First-principles data

[optB88-vdW] 3R-tantalum disulphide, -1% uniaxial strain parallel to [0001]: volume = 19.4 Å³/atom [experimental value: unstrained TaS2 (Fmm2): volume 35.06 Å³/atom (diffraction)]